Calculated properties

When GaGe2Si15Te2 (P-3m1) is calculated with r2SCAN+D4, the theoretical band gap is 0.00 eV.

We ran DFT-r2SCAN on BaCuP2 (Cmcm) and found that its theoretical band gap is 0.00 eV.

When Ta5Mo3 (Pmm2) is calculated with DFT-HSE06, the theoretical band gap is 0.00 eV.

When La (P6/mmm) is calculated with DFT-r2SCAN, the theoretical band gap is 0.00 eV. Experiment gives La (Fm-3m) a band gap of 0 eV (a metal, no gap).